With DFT-r2SCAN, we obtain for ThCr2Si2-type YIr<sub>2</sub>Si<sub>2</sub> a vibrational entropy at 50 K of 11.0 J/(mol K), a vibrational entropy at 100 K of 42.0 J/(mol K), a vibrational entropy at 200 K of 98.0 J/(mol K), a vibrational entropy at 298 K of 139.5 J/(mol K), a vibrational entropy at 600 K of 221.0 J/(mol K) and a vibrational entropy at 1000 K of 283.5 J/(mol K).

Calculations on LaVO4 [P21/c] with DFT-r2SCAN yield a vibrational entropy at 50 K of 10.2 J/(mol K), a vibrational entropy at 100 K of 36.6 J/(mol K), a vibrational entropy at 200 K of 88.2 J/(mol K), a vibrational entropy at 298 K of 129.6 J/(mol K), a vibrational entropy at 600 K of 217.8 J/(mol K) and a vibrational entropy at 1000 K of 289.8 J/(mol K).

With DFT-r2SCAN, we obtain for BaWTeO5F2 [P21/c] a vibrational entropy at 50 K of 31 J/(mol K), a vibrational entropy at 100 K of 83 J/(mol K), a vibrational entropy at 200 K of 175 J/(mol K), a vibrational entropy at 298 K of 247 J/(mol K), a vibrational entropy at 600 K of 399 J/(mol K) and a vibrational entropy at 1000 K of 520 J/(mol K).

With r2SCAN+U, we obtain for CaCrO(PO4) [C2/c] a vibrational entropy at 50 K of 5.6 J/(mol K), a vibrational entropy at 100 K of 26.4 J/(mol K), a vibrational entropy at 200 K of 79.2 J/(mol K), a vibrational entropy at 298 K of 126.4 J/(mol K), a vibrational entropy at 600 K of 236.8 J/(mol K) and a vibrational entropy at 1000 K of 330.4 J/(mol K).

With DFT-r2SCAN, we obtain for ScPtSi [Pnma] a vibrational entropy at 50 K of 8.4 J/(mol K), a vibrational entropy at 100 K of 28.5 J/(mol K), a vibrational entropy at 200 K of 64.5 J/(mol K), a vibrational entropy at 298 K of 90.6 J/(mol K), a vibrational entropy at 600 K of 140.4 J/(mol K) and a vibrational entropy at 1000 K of 177.9 J/(mol K).

With DFT-r2SCAN, we obtain for Ba<sub>7</sub>Nb(BO<sub>3</sub>)<sub>6</sub> [R-3, No. 148] a vibrational entropy at 50 K of 83 J/(mol K), a vibrational entropy at 100 K of 237 J/(mol K), a vibrational entropy at 200 K of 506 J/(mol K), a vibrational entropy at 298 K of 710 J/(mol K), a vibrational entropy at 600 K of 1152 J/(mol K) and a vibrational entropy at 1000 K of 1526 J/(mol K).

With DFT-r2SCAN, we obtain for CaLa<sub>2</sub>HfO<sub>6</sub> [P2<sub>1</sub>/c, No. 14] a vibrational entropy at 50 K of 20 J/(mol K), a vibrational entropy at 100 K of 68 J/(mol K), a vibrational entropy at 200 K of 162 J/(mol K), a vibrational entropy at 298 K of 238 J/(mol K), a vibrational entropy at 600 K of 394 J/(mol K) and a vibrational entropy at 1000 K of 518 J/(mol K).

With r2SCAN+rVV10, we obtain for Bi<sub>2</sub>Sb<sub>2</sub>S<sub>3</sub> [R-3m, No. 166] a vibrational entropy at 50 K of 52.5 J/(mol K), a vibrational entropy at 100 K of 122.5 J/(mol K), a vibrational entropy at 200 K of 224.0 J/(mol K), a vibrational entropy at 298 K of 289.1 J/(mol K), a vibrational entropy at 600 K of 408.8 J/(mol K) and a vibrational entropy at 1000 K of 497.0 J/(mol K).

With r2SCAN+rVV10, we obtain for OsOCl<sub>2</sub> [Immm, No. 71] a vibrational entropy at 50 K of 9.6 J/(mol K), a vibrational entropy at 100 K of 28.8 J/(mol K), a vibrational entropy at 200 K of 68.0 J/(mol K), a vibrational entropy at 298 K of 98.8 J/(mol K), a vibrational entropy at 600 K of 161.2 J/(mol K) and a vibrational entropy at 1000 K of 210.4 J/(mol K).

With DFT-r2SCAN, we obtain for Cu2O(SeO3) [P213] a vibrational entropy at 50 K of 14.0 J/(mol K), a vibrational entropy at 100 K of 45.5 J/(mol K), a vibrational entropy at 200 K of 105.7 J/(mol K), a vibrational entropy at 298 K of 155.4 J/(mol K), a vibrational entropy at 600 K of 261.1 J/(mol K) and a vibrational entropy at 1000 K of 345.8 J/(mol K).

When HfO2 (phase not stated) is measured, the standard entropy is 59.3 J/(mol K) (298 K). With DFT-r2SCAN, we obtain for anatase HfO<sub>2</sub> a vibrational entropy at 50 K of 4.5 J/(mol K), a vibrational entropy at 100 K of 15.9 J/(mol K), a vibrational entropy at 200 K of 40.5 J/(mol K), a vibrational entropy at 298 K of 61.2 J/(mol K), a vibrational entropy at 600 K of 105.9 J/(mol K) and a vibrational entropy at 1000 K of 142.2 J/(mol K).

With DFT-r2SCAN, we obtain for Cu<sub>3</sub>MoS<sub>4</sub> [P-43m, No. 215] a vibrational entropy at 50 K of 31.2 J/(mol K), a vibrational entropy at 100 K of 88.0 J/(mol K), a vibrational entropy at 200 K of 184.8 J/(mol K), a vibrational entropy at 298 K of 253.6 J/(mol K), a vibrational entropy at 600 K of 386.4 J/(mol K) and a vibrational entropy at 1000 K of 486.4 J/(mol K).

With DFT-r2SCAN, we obtain for cherepanovite (RhAs) a vibrational entropy at 50 K of 5.8 J/(mol K), a vibrational entropy at 100 K of 21.8 J/(mol K), a vibrational entropy at 200 K of 49.0 J/(mol K), a vibrational entropy at 298 K of 67.2 J/(mol K), a vibrational entropy at 600 K of 101.2 J/(mol K) and a vibrational entropy at 1000 K of 126.4 J/(mol K).

Experimentally, AlN (P63mc) has a standard entropy of 20.2 J/(mol K) (298.15 K, evaluated compilation). With DFT-r2SCAN, we obtain for AlN [R3m, No. 160] a vibrational entropy at 50 K of 0.2 J/(mol K), a vibrational entropy at 100 K of 2.0 J/(mol K), a vibrational entropy at 200 K of 10.0 J/(mol K), a vibrational entropy at 298 K of 19.6 J/(mol K), a vibrational entropy at 600 K of 45.6 J/(mol K) and a vibrational entropy at 1000 K of 68.8 J/(mol K).

With r2SCAN+U, we obtain for MoSiP<sub>3</sub>O<sub>11</sub> [R-3c, No. 167] a vibrational entropy at 50 K of 16 J/(mol K), a vibrational entropy at 100 K of 58 J/(mol K), a vibrational entropy at 200 K of 150 J/(mol K), a vibrational entropy at 298 K of 235 J/(mol K), a vibrational entropy at 600 K of 440 J/(mol K) and a vibrational entropy at 1000 K of 621 J/(mol K).

Calculations on MnZr(AsO4)2 [I-4m2] with r2SCAN+U yield a vibrational entropy at 50 K of 11 J/(mol K), a vibrational entropy at 100 K of 50 J/(mol K), a vibrational entropy at 200 K of 143 J/(mol K), a vibrational entropy at 298 K of 222 J/(mol K), a vibrational entropy at 600 K of 395 J/(mol K) and a vibrational entropy at 1000 K of 539 J/(mol K).

In experiments on MoO2 (P21/c), the standard entropy is 46.28 J/(mol K) (298 K). Calculations on MoO<sub>2</sub> [R3m, No. 160] with r2SCAN+U+rVV10 yield a vibrational entropy at 50 K of 1.8 J/(mol K), a vibrational entropy at 100 K of 6.9 J/(mol K), a vibrational entropy at 200 K of 22.5 J/(mol K), a vibrational entropy at 298 K of 39.9 J/(mol K), a vibrational entropy at 600 K of 81.9 J/(mol K) and a vibrational entropy at 1000 K of 117.6 J/(mol K).

With r2SCAN+rVV10, we obtain for C<sub>2</sub>H<sub>3</sub>BF<sub>4</sub>LiN [P2<sub>1</sub>/c, No. 14] a vibrational entropy at 50 K of 32 J/(mol K), a vibrational entropy at 100 K of 80 J/(mol K), a vibrational entropy at 200 K of 157 J/(mol K), a vibrational entropy at 298 K of 217 J/(mol K), a vibrational entropy at 600 K of 354 J/(mol K) and a vibrational entropy at 1000 K of 478 J/(mol K).

With r2SCAN+U, we obtain for CoPdF<sub>6</sub> [R-3, No. 148] a vibrational entropy at 50 K of 11.2 J/(mol K), a vibrational entropy at 100 K of 44.0 J/(mol K), a vibrational entropy at 200 K of 116.8 J/(mol K), a vibrational entropy at 298 K of 176.8 J/(mol K), a vibrational entropy at 600 K of 300.8 J/(mol K) and a vibrational entropy at 1000 K of 400.0 J/(mol K).

Calculations on Sc<sub>6</sub>NiTe<sub>2</sub> [P-62m, No. 189] with DFT-r2SCAN yield a vibrational entropy at 50 K of 32.4 J/(mol K), a vibrational entropy at 100 K of 108.0 J/(mol K), a vibrational entropy at 200 K of 232.2 J/(mol K), a vibrational entropy at 298 K of 315.0 J/(mol K), a vibrational entropy at 600 K of 468.0 J/(mol K) and a vibrational entropy at 1000 K of 581.4 J/(mol K).

Calculations on Cs2SnF6 [P-3m1] with DFT-r2SCAN yield a vibrational entropy at 50 K of 54.0 J/(mol K), a vibrational entropy at 100 K of 126.0 J/(mol K), a vibrational entropy at 200 K of 232.2 J/(mol K), a vibrational entropy at 298 K of 307.8 J/(mol K), a vibrational entropy at 600 K of 453.6 J/(mol K) and a vibrational entropy at 1000 K of 565.2 J/(mol K).

Calculations on G-phase Hf<sub>6</sub>Co<sub>7</sub>Al<sub>16</sub> with DFT-r2SCAN yield a vibrational entropy at 50 K of 52 J/(mol K), a vibrational entropy at 100 K of 197 J/(mol K), a vibrational entropy at 200 K of 508 J/(mol K), a vibrational entropy at 298 K of 748 J/(mol K), a vibrational entropy at 600 K of 1221 J/(mol K) and a vibrational entropy at 1000 K of 1583 J/(mol K).

With DFT-r2SCAN, we obtain for ZnV2S4 [Ima2] a vibrational entropy at 50 K of 9.8 J/(mol K), a vibrational entropy at 100 K of 43.4 J/(mol K), a vibrational entropy at 200 K of 118.3 J/(mol K), a vibrational entropy at 298 K of 176.4 J/(mol K), a vibrational entropy at 600 K of 290.5 J/(mol K) and a vibrational entropy at 1000 K of 378.0 J/(mol K).

Calculations on YNi<sub>3</sub>AuB [P6/mmm, No. 191] with DFT-r2SCAN yield a vibrational entropy at 50 K of 16.2 J/(mol K), a vibrational entropy at 100 K of 56.4 J/(mol K), a vibrational entropy at 200 K of 126.6 J/(mol K), a vibrational entropy at 298 K of 176.4 J/(mol K), a vibrational entropy at 600 K of 273.6 J/(mol K) and a vibrational entropy at 1000 K of 348.6 J/(mol K).